- PbFCl-type LaSeF in P4/nmm: SOGGA computed Eg (direct) 0.934 eV [experiment: band gap 2.2 eV]
- AcInOTe2 in P4/nmm: RS-DDH computed Eg (direct) 1.030 eV
- SrCaMg4Al4N8 in P1: r2SCANh computed Eg (direct) 3.779 eV
- GaAl2P2As in P3m1, at 1.5 GPa: r2SCAN computed Eg (direct) 2.131 eV